DFT results

## Sn<sub>4</sub>HfS<sub>4</sub>Se<sub>6</sub> (space group P3m1)
HSE06+D3 results
calculated smallest direct gap: 1.860 eV
reciprocal of the direction-averaged inverse hole effective mass: 0.545 m_e

## Ga4AlN5 (space group R3m)
HSE06 results
calculated smallest direct gap: 3.372 eV
observed: Al0.2Ga0.8N (alloy, P63mc): band gap 3.81 eV (film, photoluminescence peak)

## LiAgB<sub>2</sub>S<sub>4</sub> (space group I-4)
HSE12 results
calculated smallest direct gap: 3.764 eV

## CsTiO<sub>6</sub>Cl (space group P312), +2.4% biaxial strain in (0001), no Poisson relaxation
HSE06 results
calculated smallest direct gap: 2.790 eV

## SnSi2Ge3 (space group Cm), -2% biaxial strain in the (001) plane
HSE06 results
calculated smallest direct gap: 1.132 eV
strain energy per atom: 9.427 meV/atom
average in-plane stress (tensile positive): -3.282 GPa

## TlScF<sub>6</sub> (space group R-3), +3.6% uniaxial strain parallel to [0001]
M06-SX results
calculated smallest direct gap: 6.946 eV

## NaAgSe (space group Cmme)
TM results
remark: doubtful: it relaxed to a cell whose proportions differ from the given one's by over 8%
calculated smallest direct gap: 2.357 eV

## CSe (space group Pnma), at 1 GPa
HSE06+D3 results
remark: doubtful: two programs disagree under rev-vdW-DF2
calculated smallest direct gap: 3.597 eV

## YVS<sub>4</sub> (space group I4<sub>1</sub>/a)
TASK results
calculated smallest direct gap: 0.953 eV

## Ag<sub>2</sub>NaInBr<sub>4</sub> (space group P2/m)
TPSSh results
calculated smallest direct gap: 2.772 eV

## ordered Mg<sub>0.5</sub>Cd<sub>0.25</sub>Zn<sub>0.25</sub>Te (space group P-42m)
DSH results
calculated smallest direct gap: 2.875 eV

## fcc argon (space group Fm-3m)
DD-r2SCANH results
calculated smallest direct gap: 14.49 eV
observed: band gap 14.15 eV

## ordered PbCd<sub>2</sub>Se<sub>1.5</sub>Te<sub>1.5</sub> (space group Cm)
HSE06 results
calculated smallest direct gap: 1.747 eV

## ordered Hg<sub>0.4</sub>Cd<sub>0.6</sub>Se<sub>0.8</sub>Te<sub>0.2</sub> (space group Imm2), ε<sub>biax</sub> = +2% in the (100) plane
HSE06 results
calculated smallest direct gap: 0.485 eV

## AuAl<sub>2</sub>S<sub>3</sub>I (space group Cm)
DD-RSH-CAM results
calculated smallest direct gap: 2.998 eV

## KAg<sub>2</sub>PTe<sub>4</sub> (space group I-42m)
HSE06 results
calculated smallest direct gap: 0.943 eV
reciprocal of the direction-averaged inverse hole effective mass: 0.516 m_e

## (100)-oriented Ca<sub>2</sub>PtO<sub>4</sub> surface (space group Pbam), slab thickness = 5.7 Å
HISS+SOC results
calculated smallest direct gap: 2.089 eV

## K3LaBr6 (space group R-3)
rev-vdW-DF2 results
calculated smallest direct gap: 4.514 eV

## Cd4Hg2SeSTe4 (space group C222), (001)-plane biaxial strain: +0.5%
HSE06 results
calculated smallest direct gap: 0.733 eV
strain energy per atom: 0.171 meV/atom
average in-plane stress (tensile positive): 0.216 GPa

## Ga2Al4P3As3 (space group P-4m2)
SOGGA results
calculated smallest direct gap: 1.166 eV

## Pb<sub>3</sub>ZnSSe<sub>3</sub> (space group Amm2), under 1.5 GPa pressure
GW (G0W0 from HSE06) results
calculated smallest direct gap: 0.822 eV

## cubic BaTiO3 (space group Pm-3m)
B3LYP results
calculated smallest direct gap: 3.618 eV
observed: band gap 3.41 eV (thermal gap from high-temperature equilibrium conductivity (above 600 C), conductivity minimum vs PO2)

## BaSn<sub>2</sub> (space group Pnma)
HSE06 results
remark: doubtful
calculated smallest direct gap: 0.612 eV

## RbSnAlF6 (space group P1), with the lattice vectors of CsSnAlF6
DD-r2SCANH results
calculated smallest direct gap: 8.608 eV